DFT results

BeTe (P42/mnm) | r2SCAN meta-GGA | clamped-ion permittivity ε_∞ computed with the r2SCAN functional: 6.53 [experiment: BeTe (F-43m): electronic permittivity 6.9]
NbV2CrN4 (R3m, #160) | MACE-MPA-0 (machine-learned potential) | elastic constant C44: 125.1 GPa | Poisson's ratio (Voigt–Reuss–Hill average): 0.337 | polycrystalline longitudinal sound velocity: 7.276 km s⁻¹ | transverse sound velocity v_t of the polycrystalline aggregate: 3.605 km s⁻¹ | θ_D from the mean sound velocity: 576.3 K
Cu2CdGeSe2S2 (C2), Cd 3d core level, reference: cadmium, in space group 194 | r2SCAN meta-GGA | binding energy relative to the valence band maximum: 405.20 eV | core-level shift: 0.00 eV | initial-state contribution to the core-level shift: -0.86 eV | screening correction to the initial-state core-level shift: 0.85 eV
Y2IrGa2 (C2/m) | r2SCAN meta-GGA | plasma energy ħω_p: 2.71 eV | square root of the mean-square Fermi velocity: 3.48 ×10⁵ m/s | ρ_0 × λ: 24.8 ×10⁻¹⁶ Ω m² | ω_p,min: 1.93 eV | Drude plasma energy (maximum over directions): 3.47 eV | electrical resistivity times electron mean free path (ρ·λ) for transport along the best axis: 15.5 ×10⁻¹⁶ Ω m²
ZnCdGeSe4 (I-4, #82), (001) biaxial strain, ε = -3% | r2SCAN meta-GGA | strain energy per atom: 12.35 meV/atom | mean biaxial stress (tension positive): -2.652 GPa
Cu3BaGe2 (C2/m, #12) | r2SCAN meta-GGA | per-atom electron population of the occupied Ba(5p) states: 6.0 | mean energy of the filled barium 5p states measured from the Fermi level: -13.53 eV | per-atom electron population of the occupied Cu(3d) states: 9.7 | mean energy of the filled copper 3d states measured from the Fermi level: -3.21 eV | per-atom electron population of the occupied Ge(4s) states: 1.6 | mean energy of the filled germanium 4s states measured from the Fermi level: -8.53 eV
BaCrP2O8 (P-3, #147) | r²SCAN+U and HSE06 | highest infrared-active longitudinal optical mode frequency: 1152 cm^-1
Ba(NO2)2·H2O (P6_5, #170) | r2SCAN meta-GGA | formation energy per atom: -1.12 eV/atom [experiment: formation enthalpy -1065 kJ/mol for Ba(NO2)2(H2O) (298.15 K)]
BeMgS2 (I-42d, #122), Be self-interstitial (Be_i) | DD-RSH-CAM (remark: further charges may be stable) | E(0/+2) - E_VBM: 3.81 eV | E_CBM - E(0/+2): 1.19 eV
ZrLi2K2Se4 (C2/m, #12) | r2SCAN meta-GGA (remark: doubtful) | low-frequency dielectric constant: 27.2
MnNaCl4 (C2/c, #15) | Boltzmann equation in r²SCAN+rVV10 (remark: without scattering by spins) | κ_L,max/κ_L,min (r2SCAN+vdW, 300 K): 3.66 | smallest principal value of the lattice thermal conductivity tensor at room temperature from the Boltzmann transport equation with r²SCAN: 0.48 W m-1 K-1 | lattice thermal conductivity (κ_xx + κ_yy + κ_zz)/3 at room temperature (r2SCAN, BTE): 1.30 W m-1 K-1
Cr2FeRhN (Pmm2) | r²SCAN with spin–orbit coupling | orbital contribution to the Rh magnetic moment with spins oriented along the c axis: 0.014 μ_B